First-principles data

formula  symmetry  theory  B_0 [GPa]  measured
TaNb3P4  Cm  PET-OMAD-S (machine-learned potential)  183  -
hexagonal LaSH  #187  DFT (PBEsol)  87  -
monoclinic ScBiO₄  #13  r2SCAN meta-GGA  151  -
monoclinic SnGa₄Sb₂Te  #8  PET-MAD-S 1.6 (machine-learned potential)  41  -
tetragonal ordered Hf₀.₅Ti₀.₅FeRhAl  #115  r2SCAN meta-GGA  205  -
Co3SnO8  P63mc  r2SCAN+U  152  -
hexagonal Hf₅Si₃  #193  r2SCAN meta-GGA  147  -
tetragonal Cu₃MgBa₂Sb₄  #115  r2SCAN+rVV10  61  -
monoclinic Ta₂Ti₃C₄  #12  r2SCAN meta-GGA  235  -
quadruple perovskite Mn₇NaO₁₂  #204  r2SCAN+U  201  -
orthorhombic B₄PAs₂Sb  #25  PET-MAD-S 1.6 (machine-learned potential)  134  -
tetragonal ZnPd₂Ti₃  #99  r2SCAN meta-GGA  146  -
MgZn4S5  P3m1  r2SCAN meta-GGA  74  -
hexagonal Al₃Cu₂PdSc₃  #189  r2SCAN meta-GGA  109  -
Ca2Ni4SbAs3  P-4m2  r2SCAN meta-GGA  104  -
rhombohedral Cd₄RbAs₃  #166  r2SCAN+rVV10  42  -
rhombohedral Ir₃NiLa₂  #166  r2SCAN meta-GGA  167  -
triclinic W₆YCa₃Si₈  #1  r2SCAN meta-GGA  160  -
monoclinic TaCo₂N₃  #12  DFT (PBEsol)  317  -
monoclinic IrBaLiF₆  #14  r2SCAN meta-GGA  34  -
tetragonal Al₃Y₅C₄  #127  r2SCAN meta-GGA  108  -
rhombohedral In₂Se₃  #148  r2SCAN+rVV10  49  In2Se3 (beta' (monoclinic, layered), C2/m): bulk modulus 41.7 GPa (powder, synchrotron XRD in diamond anvil cell)
orthorhombic Al₃Pd₂Ba  #63  r2SCAN meta-GGA  88  -
tetragonal W₆TaTi  #123  r2SCAN meta-GGA  276  -